{"compound": "(100) beta-Mn-type Pd3Ag2S surface", "method": "r²SCAN", "remark": "on (100), with the saddle 0.60 eV below the gas", "dissociative adsorption barrier of gas-phase H2 (r2SCAN) [eV]": 0.00}
{"compound": "Ga2TeSe", "space_group": "P3m1", "system": "two-dimensional structure, 4 layers", "method": "PET-OMat-S+D3(BJ) (machine-learned potential)", "energy of cleavage [J/m2]": 0.3}
{"compound": "Na2O", "space_group": "Fm-3m", "method": "rev-vdW-DF2", "calculated E_gap [eV]": 1.9}
{"compound": "AgMnF4", "space_group": "P2_1/c", "method": "r2SCAN+rVV10", "spin polarisation of the current along its most favourable direction [%]": 0.0, "largest altermagnetic splitting between spin-up and spin-down bands [eV]": 0.00, "mean altermagnetic spin-splitting energy ⟨ΔE⟩ [eV]": 0.000, "energy gain of the most stable altermagnetic configuration over the lowest non-altermagnetic one [meV per magnetic atom]": -15.4}
{"compound": "SrGa2Bi2", "space_group": "P63/mmc", "method": "r²SCAN", "volume per atom [Å3/atom]": 32}
{"compound": "CaCd2As2", "space_group": "P-3m1", "method": "PET-OMAD-S (machine-learned potential)", "remark": "without LO-TO splitting", "highest optical phonon frequency at Γ [cm^-1]": 188}
{"compound": "CuIr", "space_group": "P-6m2", "method": "DFT-LDA", "electronic DOS in a window of about ±0.2 eV centered on the Fermi energy [states/eV per atom]": 1.125, "Hill shear modulus [GPa]": 102.1, "aggregate Young's modulus Y (VRH) [GPa]": 273.6, "elastic stiffness constant C11 [GPa]": 495.8, "elastic stiffness constant C12 [GPa]": 233.0, "elastic stiffness constant C13 [GPa]": 176.2}
{"compound": "AlB2-type MgB2", "system": "-1.6% uniaxial strain along [0001]", "method": "GGA-PBEsol", "mean ε_trans [%]": 0.088}
{"compound": "zinc-blende GaP", "space_group": "F-43m", "system": "+2.4% biaxial strain in the (001) plane", "method": "revPBE", "direction-averaged hole mass mh (harmonic mean) [mₑ]": 0.205, "experimental value": "unstrained GaP (F-43m): hole mass 0.6 m_e (single value)"}
{"compound": "NiAl", "space_group": "R-3m", "method": "EAM (force field)", "remark": "doubtful: it relaxed to a cell whose proportions differ from the given one's by over 8%", "volume per atom [Å3/atom]": 14, "experimental value": "NiAl (Pm-3m): volume 11.96 Å³/atom (diffraction)"}
{"compound": "CaF2", "space_group": "Fm-3m", "method": "PET-MAD-S 1.6 (machine-learned potential)", "volume per atom [Å3/atom]": 13, "experimental value": "volume 13.50 Å³/atom (100 K, diffraction)"}
{"compound": "Hg3AsS4Cl", "space_group": "R3m", "method": "r2SCAN+rVV10", "formation enthalpy [eV/atom]": -0.3}